Within r²SCAN+D3(BJ)-ATM, Lu substituting for Zr in monoclinic ZrO2 [P21/c] (6.25% Lu) is found to have a total spin magnetic moment of the cell of 1 μ_B and a largest atomic spin magnetic moment of 0.114 μ_B.
Within r2SCAN, Ag4O2N2S [Pna21] is found to have a volume of 15.0 A^3/atom. Experiment gives it a volume of 14.97 Å³/atom (diffraction).
Within r²SCAN+rVV10 with HSE06 band edges, the point defect V_{H} in C22H34Cu2I2O4S4 [C2/m] (8j site, fractional coordinates 0.19, 0.2, 0.02, in equilibrium with the competing phases the host would decompose into) is found to have a ΔH_f (E_F = E_VBM + E_g/2) of 1.54 eV.
Within r2SCAN, Ti6Co16Si7 [Fm-3m] is found to have a bulk modulus B of 200 GPa.